Reported measurements

By experiment, one obtains for V2AlC (P63/mmc, 8 atoms per cell, single crystal, single-crystal X-ray diffraction) a volume of the unit cell of 96 Å³.

By experiment, one obtains for MgC2 (P42/mnm, 6 atoms per cell, powder, diffraction) a volume of the unit cell of 78 Å³.

Measurements on CuAl2O4 (Fd-3m, 56 atoms per cell, X-ray diffraction) yield a volume of the unit cell of 527 Å³.

By experiment, one obtains for Er (hcp, P63/mmc, 2 atoms per cell, 293 K) a volume of the unit cell of 61 Å³.